Simulation summary

Compound; Symmetry; System; experimental value; Method; Calculated band gap [eV]
Ta₂VRu; Fm3̄m, cubic; -; -; DFT (r2SCAN); 0.00
EuPtSn₂Si; I4mm, tetragonal; -; -; HISS; 0.00
RbLaIn₂Cl₆; R3, rhombohedral; -; -; hybrid DFT (HSE06); 4.43
MgGe2O5; Cmcm; -; -; hybrid DFT (HSE06); 4.43
AsTeS2; P1; -; -; DFT (r2SCAN); 1.24
ordered Cd₀.₅Zn₀.₅O; Pna2₁, orthorhombic; (010) face, film thickness 6.9 Å; -; hybrid DFT (HSE06); 2.28
Sc2FeSn4Ge2; I4/mmm; -; -; HISS; 0.00
Tl₂HgReCl₈; P1̄, triclinic; -; -; hybrid DFT (HSE06); 2.78
sodium manganese trichloride; R3̄, rhombohedral; (112̄0) biaxial strain, ε = +1.5%; -; DFT (r2SCAN); 3.47
ordered Na₀.₅Li₀.₅CaAs₀.₅P₀.₅; Pm, monoclinic; -; -; HSEsol; 2.32
RbHfTiN₃; Cmcm, orthorhombic; -; -; hybrid DFT (HSE06); 2.01
C₂₀H₁₅Br₂NO; P1̄, triclinic; -; -; r2SCAN+rVV10; 2.52
antimony selenide iodide; Pnma, orthorhombic; geometry from r2SCAN plus rVV10 nonlocal correlation; band gap 1.7 eV (powder, diffuse reflectance); G₀W₀@r2SCAN, plus r2SCAN's shift by spin-orbit coupling; 2.02
PtSBr₂; P2₁/m, monoclinic; (100) biaxial strain, ε = +2%; -; hybrid DFT (HSE06); 2.05
Cs₂NbO₄H; Cmc2₁, orthorhombic; -; -; hybrid DFT (HSE06); 5.36
NaRhP₂O₇; P2₁/c, monoclinic; -; -; hybrid DFT (HSE06); 3.61
NiPd2Sb2; Ibam; -; -; hybrid DFT (HSE06); 0.00
MgMnSe2; P4/mmm; -; -; hybrid DFT (HSE06); 2.33
chromium(II) hydride; I4/mmm, tetragonal; -; -; hybrid DFT (HSE06); 0.00
AuIn₂SnBi; P3m1, trigonal; (112̄0) face, film thickness 4.5 Å; -; DFT (LDA); 0.00
Ga2(TeO3)3·3H2O; R3c; -; -; hybrid DFT (HSE06); 5.30
Ba₄Mn₃PuO₁₂; C2/m, monoclinic; -; -; hybrid DFT (HSE06); 2.77
Y₃InS; Cmcm, orthorhombic; (100) face, film thickness 7.8 Å; -; DFT (r2SCAN); 0.00
BaHTeI; P6₃mc, hexagonal; -; -; MS-B86bl; 3.09
BaScCuSe₃; P2₁/m, monoclinic; -; -; HSEsol; 1.30
WMoRh; I4mm, tetragonal; -; -; DFT (r2SCAN); 0.00
BaZrO3; R-3; -; BaZrO3 (Pm-3m): optical gap 4.76 eV (assuming an indirect gap, at an unstated temperature, from a Tauc plot of transmission, on a single crystal); hybrid DFT (HSE06); 5.97
MgRu2O6; P321; -; -; hybrid DFT (HSE06); 1.04
LiMnFeF₆; P321, trigonal; -; -; hybrid DFT (HSE06); 3.01
Zr₂CN; I4₁/amd, tetragonal; at the lattice parameters of Ti₂CN; -; hybrid DFT (HSE06); 0.00
InGa₂P₃; I4̄m2, tetragonal; -; -; hybrid DFT (HSE06); 2.10
CsTc(O2)2NCl; P212121; -; -; hybrid DFT (HSE06); 4.17